First-principles data

Calculations on triclinic K5Co2F12 (#2) with r²SCAN+U (remark: the magnetic order is undecided) yield a net magnetization of 0.1 Bohr magnetons per atom. With a sum over the Fermi surface (r²SCAN on LDA's structure, without spin-orbit coupling), we obtain for tetragonal Ta3Te2 (#139) an average Drude plasma frequency of 4.46 eV, a smallest principal plasma frequency of 1.99 eV, a largest principal plasma frequency of 5.27 eV, a √⟨v_F²⟩ of 6.30 10⁵ m/s, a product of bulk resistivity and electron mean free path of 16.4 10⁻¹⁶ Ω m² and a resistivity times electron mean free path along the axis where the product is smallest of 12.0 10⁻¹⁶ Ω m². Calculations on orthorhombic AlSeBr (#31) with HSE06 hybrid DFT yield a calculated E_gap of 4.1 eV. With DFT (PBEsol), we obtain for rhombohedral HgZnSe2 (#160) a cell volume per atom of 26 Å3/atom. As measured, unstrained GaAs (F-43m) has a hole mobility of 400 cm²/(V s) (bulk). As measured, unstrained GaAs (ZnS type, F-43m) has an electron mobility of 8500 cm²/(V s). Calculations on cubic gallium arsenide (-1.5% uniaxial strain parallel to [110]) with PBEsol on HSE06 bands+SOC yield an orientation-averaged electron mobility at 300 K of 8928 cm²/(V s), an electron mobility μ_e in the loading direction at T = 300 K of 8920 cm²/(V s), an average μ_e perpendicular to the stress direction at T = 300 K of 8932 cm²/(V s), an isotropically averaged hole mobility (T = 300 K) of 717.1 cm²/(V s), a 300 K mobility of holes in the loading direction of 1431 cm²/(V s) and an average hole mobility perpendicular to the stress at 300 K of 360.1 cm²/(V s). Calculations on monoclinic CsAgCuF6 (#15) with a study of an altermagnet's splitting in HSE06 (with r²SCAN's k-mesh correction) (remark: from a coarse k-mesh) yield an average altermagnetic spin splitting (HSE06) of 0.043 eV. With HSE06 hybrid DFT, we obtain for YHf2NbO8 (C2) a calculated minimum direct band gap of 5.30 eV. Calculations on hexagonal LuPt2Al (#194) with r2SCAN meta-GGA yield a net magnetization of 0.0 Bohr magnetons per atom. With DFT (PBEsol), we obtain for fcc calcium (#225) a density of states within about 0.2 eV of the Fermi energy of 1.245 states/eV per atom, a mean Fermi velocity ⟨v_F⟩ of 3.530 10⁵ m/s, an isotropically averaged Drude plasma energy of 4.112 eV and a ⟨ρλ⟩ (orientational average) of 11.84 10⁻¹⁶ Ω m². Calculations on tetragonal RaAcPt2 (#141) with r2SCAN meta-GGA yield a formation energy of -0.9 eV atom⁻¹. With r²SCAN+rVV10, we obtain for monoclinic HgPdPt3S5 (#5) a density of 9.03 g/cm^3, a ΔE vs. competing phases of 25 meV atom⁻¹ and a cohesive energy of 4.33 eV atom⁻¹. With r2SCAN meta-GGA, we obtain for triclinic Cr7Se9Cl3 (#1) a calculated minimum direct band gap of 0.59 eV. With optB88-vdW, we obtain for a sheet of rhombohedral antimony telluride (#166) (1 ML) a cleavage energy of 0.4 J m-2. With PBE+D3(BJ), we obtain for tetragonal GaAl3N4 (#115) (+3% uniaxial strain parallel to [001]) a strain energy E_s of 5.777 meV atom⁻¹ and a longitudinal stress in uniaxial tension (+) or compression (−) of 5.699 GPa. Calculations on YbCu (Cmcm) with r2SCAN meta-GGA yield a net magnetization of 0.0 Bohr magnetons per atom. With the learned potential PET-MAD, at its own relaxed structure and not DFT's, we obtain for tetragonal BaAgH2 (#123) a mean atomic volume of the MLFF-optimized structure of 16.55 Å3/atom, a ML-potential energy of formation for structures optimised with the same potential of -0.318 eV atom⁻¹ and an energy relative to competing phases from a machine-learning potential at its own optimized geometries of 173 meV atom⁻¹. Experiment gives CrSi2 (P6422) a C33 of 385.2 GPa (single crystal), a C44 of 149.1 GPa (single crystal), a Poisson's ratio of 0.18 and a Debye temperature of 793 K (single crystal, from elastic constants, from the single-crystal elastic constants of Nakamura). Calculations on CrSi2 (P6422) with DFT (PBEsol) yield an elastic modulus C33 of 439.1 GPa, an elastic modulus C44 of 160.2 GPa, a ν_VRH of 0.187, a polycrystalline longitudinal elastic wave velocity v_l of 9.167 km s⁻¹, a polycrystalline transverse sound velocity of 5.689 km s⁻¹ and a Debye characteristic temperature from elastic data of 825.1 K. Calculations on trigonal Ti3Co4GeSi2 (#156) with r2SCAN meta-GGA yield a net magnetization of 0.0 Bohr magnetons per atom. With DFT (PBE), we obtain for cubic ZrVF6 (#225) a density of 3.10 g/cm^3, a ΔE vs. competing phases of -27 meV atom⁻¹ and a cohesive energy of 5.62 eV atom⁻¹. With HSE06 hybrid DFT, we obtain for cubic Li2CaAmH6 (#225) an energy change from FM to the most stable non-FM ordering of 23 meV per magnetic atom. Calculations on hexagonal NaBaPdH3 (#194) with HSE06 hybrid DFT yield a cell volume per atom of 16 Å3/atom. With r²SCAN+U, we obtain for trigonal Mg2NiO3 (#151) a maximum magnetic moment on an individual atom of 1.68 μ_B, a magnetisation μ_0M of 0.00 T and an energy change from FM to the most stable non-FM ordering of -41 meV per magnetic atom. With DD-RSH-CAM, we obtain for NaN3 (C2/m) a calculated difference between the lowest direct and fundamental band gaps (E_dir − E_g) in DD-RSH-CAM of 0.50 eV. With r²SCAN+rVV10, we obtain for orthorhombic potassium triiodide (#62) a shear modulus of elasticity of 5 GPa and a modulus of elasticity in tension of 14 GPa. With r2SCAN meta-GGA, we obtain for BaOs2O6 (P-31m) a density of 7.42 g/cm^3, a ΔE vs. competing phases of 32 meV atom⁻¹ and a cohesive energy of 5.59 eV atom⁻¹. With r2SCAN meta-GGA, we obtain for hexagonal Hf5Ir3C (#193) a density of 16.09 g/cm^3, a ΔE vs. competing phases of 81 meV atom⁻¹, a cohesive energy of 7.65 eV atom⁻¹ and a Fermi-level density of states of 0.89 per eV per atom. Calculations on cubic TaHg (#221) (treated as non-magnetic) with r2SCAN meta-GGA yield a density of 16.90 g/cm^3, a cohesive energy of 3.59 eV atom⁻¹ and a Fermi-level density of states of 0.97 per eV per atom. Calculations on monoclinic Ge4S2SeTe (#6) (under biaxial strain of +1% in the (001) plane) with rev-vdW-DF2 (remark: doubtful) yield an electron band mass of 0.24 m0. Calculations on rhombohedral LiYSe2 (#166) with r2SCAN meta-GGA yield a r2SCAN electronic dielectric constant of 6.08. Measurements on unstrained ZnO (P63mc) find a band gap of 3.25 eV (direct). Calculations on wurtzite zinc oxide (#186) ((0001)-plane biaxial strain: +2.25%, cell clamped out of plane) with r2SCAN meta-GGA yield a calculated lowest direct band-gap energy E_dir of 1.199 eV. With DFT (PBEsol), we obtain for antifluorite Li2S (Fm-3m) (+3% shear strain between [110] and [001]) a lowest zone-center optical phonon frequency (negative if imaginary) of 318.8 cm-1. Calculations on hexagonal CsNb3S6 (#189) with r2SCAN meta-GGA (remark: the magnetic order is undecided) yield a net magnetization of 0.1 Bohr magnetons per atom.